Simulation summary

Ge3Te2Se (Pmmn); r2SCAN+SOC (remark: The undoped crystal's own electrons and holes change the coefficient by 10 μV/K or more up to 10¹⁹ per cm³ at 600 K and up to 10²⁰ at 900 K, and the second set's often at heavier doping and lower temperature too. Those values hang on the gap, and on giving electrons and holes the same relaxation time. r2SCAN usually makes a gap too narrow. HSE06 gives these bands a gap of 0.44 eV); undoped Seebeck coefficient (c, 300 K): -302 μV/K; undoped Seebeck coefficient (c, 600 K): -156 μV/K
NbAu2(10-10) (P6/mmm)/CoSn(0001) (P6/mmm) interface; r2SCAN+rVV10; work of separation: 4.78 J/m²; shortest distance across: 2.30 Å; contact potential: -0.50 eV
SiO2 (Fd-3m); HSE; calculated least direct gap: 7.16 eV; calculated band gap with spin-orbit coupling: 7.16 eV; vs observed: SiO2 (P42/mnm): optical gap = 8.75 eV (single crystal, 290 K, optical absorption threshold); SiO2 (amorphous, fused silica): band gap = 9.0 eV (298 K)
Pr2Co7B3 (P6/mmm); r²SCAN; mean Bader basin volume (Pr): 17.2 Å³; mean Bader basin volume (Co): 12.1 Å³; mean Bader basin volume (B): 8.6 Å³
a-In8As16Te76; r2SCAN+rVV10; density: 5.572 g/cm³; Young's modulus: 19.341 GPa; mean coordination: 2.523; mean bond length: 2.776 Å; formation energy: 0.033 eV/atom
LaAsO3 (P2_1/m), positive charge carriers (holes); r2SCAN+SOC; Seebeck coefficient at 900 K (doping 1e+18 per cm³): 757 μV/K; Seebeck coefficient at 900 K (doping 1e+19 per cm³): 559 μV/K; Seebeck coefficient at 900 K (doping 1e+20 per cm³): 362 μV/K; Seebeck coefficient at 900 K (doping 1e+21 per cm³): 177 μV/K
KBaPuO4 (I4mm); r2SCAN shifted to the HSE06 gap; onset of direct absorption at 1 per μm: 3.18 eV; calculated onset above band gap: 0.45 eV; onset of direct absorption at 10 per μm: 3.64 eV; direct absorption at 589 nm: 0.00 per μm; efficiency of an ideal solar cell 0.5 μm thick by direct absorption: 1.9 %
MgCd3ZnTe5 (R3m); GGA-PBEsol; lowest optical phonon at the zone centre (negative if imaginary): 21.29 cm⁻¹
AuInTe2 (P-1); r2SCAN+rVV10; energy above hull: 44 meV/atom; cohesive energy: 3.11 eV/atom; density: 7.40 g/cm³; formation energy with spin-orbit coupling: -0.226 eV/atom
Ca2Pd6Zn9 (P6/mmm); r²SCAN; permittivity at 633 nm (ε1): -12; permittivity at 633 nm (ε2): 13
ScCoIn (Cmcm); r²SCAN; mean Bader basin volume (Sc): 12.0 Å³; mean Bader basin volume (Co): 17.3 Å³; mean Bader basin volume (In): 24.6 Å³
Sc4Pd5Au (C2/m); r²SCAN; elastic constant (C11): 172 GPa; elastic constant (C12): 110 GPa; elastic constant (C13): 103 GPa; elastic constant (C22): 168 GPa; elastic constant (C23): 89.2 GPa; elastic constant (C33): 188 GPa
K2Li3I5 (C2/m); r2SCAN+SOC; valence spin splitting: 0.00 meV; valence spin splitting coefficient α: 0.00 eV Å; conduction spin splitting: 0.00 meV; conduction spin splitting coefficient α: 0.00 eV Å
lithium hydrogen selenide (LiHSe) (Cc); optB88-vdW; calculated smallest direct gap: 2.866 eV
Ag8GaAl4 (Amm2); r²SCAN (remark: metallic, and in good metals electrons carry most of the heat); bulk over shear modulus: 2.87; longitudinal sound speed: 4.35 km/s; transverse sound speed: 2.12 km/s; mean sound speed: 2.38 km/s; Debye temperature: 278 K; minimum lattice thermal conductivity: 0.73 W/(m K)
VMo3 (P4/mmm); GGA-PBEsol; elastic Debye temperature: 469.0 K